crystal, symmetry, system, theory, remark, result, observed
CrK2H2F8, P21/c, -, r2SCAN+U, -, rms vibrational amplitude of potassium along a single axis at T = 0 K 0.064 angstrom; rms vibrational amplitude of chromium along a single axis at T = 0 K 0.046 angstrom; rms vibrational amplitude of hydrogen along a single axis at T = 0 K 0.135 angstrom; rms vibrational amplitude of fluorine along a single axis at T = 0 K 0.075 angstrom, -
CsTl2Cu2F7, Immm, -, r2SCAN shifted to the HSE06 gap, -, refractive index along the a axis at 589 nm 1.81; real part of the refractive index for E ∥ b at 589 nm 1.69; nc(589 nm) 1.80, -
ilmenite-type LiNbO3, R-3, "Pb substituting for Nb, 1 in 8", DFT-PBEsol, -, theoretical maximum gap around the Fermi energy 2.695 eV; theoretical HOMO-LUMO gap 0.000 eV, "undoped LiNbO3 (R3c): optical gap = 3.81 eV (powder, direct allowed Tauc fit, UV-Visible Tauc plot)"
Cu2RuNi2Ir, C2/m, -, DFT-r2SCAN, doubtful: it includes the strain energy of another functional's geometry, mixing enthalpy with respect to P-3m1 IrNi3Cu2 and P-3m1 IrRu3Cu2 30.92 meV per atom, -
scheelite-type yttrium orthovanadate, -, "+2% strain along [001], no Poisson relaxation", DFT-r2SCAN, without LO-TO splitting, ω_max(Γ) 839 cm⁻¹, unstrained YVO4 (I41/a): highest zone-centre phonon = 829 cm⁻¹ (Raman)
"Ni in place of Co at the interface of CoSi2(001) on Si(001), sevenfold", -, 1.69×10¹⁴ per cm², DFT-r2SCAN, the contact is strongly strained; an idealized interface; this method failed its lab check, segregation energy from bulk CoSi2 -0.18 eV, -
Sn2Ba3O7, I4/mmm, -, r2SCAN with spin–orbit coupling, -, VB spin splitting 0.00 meV; valence-band linear Rashba/Dresselhaus spin-splitting coefficient 0.00 eV Å; conduction-band spin splitting 0.00 meV; spin-splitting parameter α of the conduction band 0.00 eV Å, -
TmNa3I6, C2, -, r2SCAN+rVV10, -, me* (14° from a*) 1.1 m₀; electron mass transverse to that direction 1.4 m₀, -
MnNaRbI4, P21/m, -, r2SCAN+U+rVV10, -, formation energy relative to the convex hull 34 meV per atom; calculated density 3.98 g/cm³; SOC-corrected formation energy -1.226 eV/atom, -
Cu2Mg2Ca, I4/mmm, -, r2SCAN+D3(BJ)-ATM, -, volume per atom 20 Å3/atom, -
Sr2Ag4In3Sn, P-4m2, 119Sn Mössbauer spectrum, DFT-r2SCAN, -, chemical isomer shift of tin relative to SnO2 or CaSnO3 2.11 mm/s; electric quadrupole splitting at the tin nucleus 0.90 mm/s; Vzz(Sn) -10.8 ×10²¹ V/m²; tin electric field gradient (EFG) asymmetry parameter 0.00, -
ordered Mg0.875Zn0.125, P-6m2, uniaxial strain ε = -0.5% along [1-100], HSE12s, -, theoretical E_gap 0.0 eV, -